Computed values

Task: estimate the PBEsol result for a (110) film of Zr3Ag5 (about 7 Å thick).
Answer: theoretical band-gap energy 0.00 eV

Task: estimate the HSE06 result for NaPb$_2$SbBr$_8$ (space group P2/m).
Answer: theoretical band-gap energy 2.68 eV

Q: What does WC give for Pb$_3$S$_2$Te (space group P$\bar{3}$m1)?
A: The theoretical band-gap energy is 0.38 eV.

Task: estimate the WC result for CoNiAl$_{12}$ (space group P$\bar{1}$) (ε_[001] = +2.4%, uniaxial).
Answer: theoretical band-gap energy 0.00 eV

Q: What does HSE06 give for AgSn (space group P2$_1$/m)?
A: The theoretical band-gap energy is 0.00 eV.

Task: estimate the r²SCAN+U+rVV10 result for Cs3WBr8 (space group Cmc2_1).
Answer: theoretical band-gap energy 0.81 eV

Task: estimate the LDA result for InSeCl$_7$ (space group P1) (at a pressure of 4 GPa).
Answer: theoretical band-gap energy 2.74 eV

Task: estimate the BLYP result for Li$_2$In$_2$GeS$_6$ (space group Cc).
Answer: theoretical band-gap energy 1.91 eV
As measured, Li2In2GeS6 (Cc) has a band gap of 3.45 eV.

Q: What does r2SCAN give for orthorhombic AgSCN (space group Pnnm)?
A: The theoretical band-gap energy is 2.74 eV.
When AgSCN (C2/c) is measured, the band gap is 3.4 eV (powder, nanostructure, diffuse reflectance).

Q: What does LDA give for CaRuNiSi2 (space group I-4m2)?
A: The theoretical band-gap energy is 0.00 eV.

Q: What does HSE06 give for Cr$_2$InB (space group P6$_3$/mmc)?
A: The theoretical band-gap energy is 0.00 eV.

Q: What does r2SCAN give for CdPdRh$_2$O$_6$ (space group Cmmm)?
A: The theoretical band-gap energy is 0.00 eV.

Q: What does DD-r²SCANH give for CsHO (space group Cmc21) (on the lattice of FrHO)?
A: The theoretical band-gap energy is 7.29 eV.

Task: estimate the B3PW91 result for HfSn$_2$S$_4$Se$_2$ (space group P$\bar{3}$m1).
Answer: theoretical band-gap energy 1.94 eV

Q: What does vdW-DF-cx give for PdNb$_2$Te$_6$ (space group C2/m) (ε_[010] = -4.5%, uniaxial)?
A: The theoretical band-gap energy is 0.00 eV.

Task: estimate the vdW-DF-cx result for Cs$_2$SrPb$_2$Se$_4$ (space group C2/m) (under biaxial strain of -1.5% in the (001) plane).
Answer: theoretical band-gap energy 1.10 eV

Q: What does HSE06 give for C$_{20}$H$_{12}$N$_6$O$_2$ (space group P2$_1$/c)?
A: The theoretical band-gap energy is 3.12 eV.

Q: What does HISS give for CaNbS$_3$ (space group Pm$\bar{3}$m)?
A: The theoretical band-gap energy is 0.00 eV.

Q: What does HSE06 give for warwickite MgScO(BO$_3$)?
A: The theoretical band-gap energy is 6.42 eV.

Q: What does HSE06 give for NaNiIrO4 (space group Imma)?
A: The theoretical band-gap energy is 0.99 eV.

Task: estimate the LDA result for Ni$_2$TeSe$_3$S$_3$ (space group P31m) ((1+1) SL).
Answer: theoretical band-gap energy 0.00 eV

Q: What does HSE06 give for SrCuInS$_3$ (space group Cmcm)?
A: The theoretical band-gap energy is 1.60 eV.

Task: estimate the HSE06 result for CsRb$_2$ReO$_4$ (space group P$\bar{4}$2c).
Answer: theoretical band-gap energy 3.34 eV

Q: What does LDA give for Sb$_3$Al$_3$N$_2$As$_4$ (space group P3m1)?
A: The theoretical band-gap energy is 0.00 eV.